Calculated properties

Compound & Space group & System & Method & Remark & Result & experimental value \\
\hline
Cu2 Mo1 & P6/mmm & - & GGA-PBEsol & - & lowest optical-branch frequency at the BZ center (negative for an imaginary mode) 82.02 cm⁻¹; phonon-induced electrical resistivity parallel to the basal plane at 300 K 25.80 uOhm cm; c-axis electron-phonon resistivity at 300 K 19.90 uOhm cm; electron-phonon coupling strength λ 0.559; electron MFP at 300 K 4.273 nm & - \\
BaTiF₆(112̄0)/rhombohedral Ga₂O₃(0001) interface & - & - & r2SCAN+rVV10 with HSE06 band edges & - & valence-band offset (film minus the substrate) -3.45 eV; conduction-band offset (film minus the substrate) -1.44 eV & - \\
Al4 Ca1 Ge2 Pt1 & R3̄m & - & r²SCAN & - & real part of the relative permittivity at 633 nm 5.5; optical dielectric constant (imaginary part, 633 nm) 13 & - \\
Ga4 Pd1 Ru3 & P4/mmm & (001) facet & r²SCAN & - & WF 3.76 eV & - \\
Mg1 Te1 & R3m & - & PET-OMat-S (machine-learned potential) & - & cell volume per atom 34.5 Å^3/atom & Mg1 Te1 (P63mc): volume 33.00 Å³/atom (diffraction) \\
La4 Ru1 Sn3 & Pmm2 & - & r²SCAN & - & volume scaling exponent of the magnetic moment -0.08; bulk modulus under hydrostatic loading 56.3 GPa & - \\
P4/nmm LaOCl(001) on Fm-3m Ni(110) & - & - & r2SCAN+rVV10 & this method missed its lab check & out-of-plane static dielectric constant of the film material (bulk value) 10.5; bulk high-frequency dielectric constant of the film material along the film normal 3.95 & - \\
F6 Fe1 In1 & P1̄ & -0.5% uniaxial strain parallel to [112̄0] & r²SCAN & - & highest Gamma-point phonon wavenumber of the calculated cell 610.9 cm⁻¹; maximum site-projected spin moment 4.190 μ_B & - \\
As1 S3 & P1 & - & r2SCAN+rVV10 & - & cell volume per atom 26.0 Å^3/atom & - \\
RhSnS & P21/c & (100) surface, ending in S over Rh & r²SCAN & - & surface energy γ 1.01 J m-2 & - \\
Ag5 Sc1 & P6̄2m & - & r²SCAN & - & formation energy from the elements -0.10 eV per atom & - \\
orthorhombic MgSiN₂ & - & -2.4% uniaxial strain parallel to [100] & HSE06 & - & calculated min. direct gap 6.085 eV & MgSiN2 (Pna21): smallest direct gap 6.35 eV (film, optical transmittance) \\
N5 O1 Ti6 & C2/m & - & r²SCAN & - & bulk modulus B 277 GPa & - \\
Sr2CmSbO6 & P21/c & - & r²SCAN & - & NN Sb–O separation 2.00 Å; minimum Cm–O interatomic distance 2.31 Å; NN Sr–O separation 2.52 Å & - \\
CaAuGe2 & Cmcm & - & r²SCAN & - & ωp 4.34 eV; √⟨v_F²⟩ 7.45 ×10⁵ m/s; ρ·λ 20.7 ×10⁻¹⁶ Ω m²; plasma frequency along the direction where it is lowest 2.01 eV; max. plasma freq. 5.77 eV; product of resistivity and electron mean free path along the most favourable axis 11.9 ×10⁻¹⁶ Ω m² & - \\
F5 Sb1 V1 & C2/c & - & r2SCAN+U & - & electron effective mass at 5° from the c axis 1.8 m_0; electron effective mass along [010] 1.9 m_0; electron mass in a direction 5° away from the perpendicular to the b–c plane 21 m_0 & - \\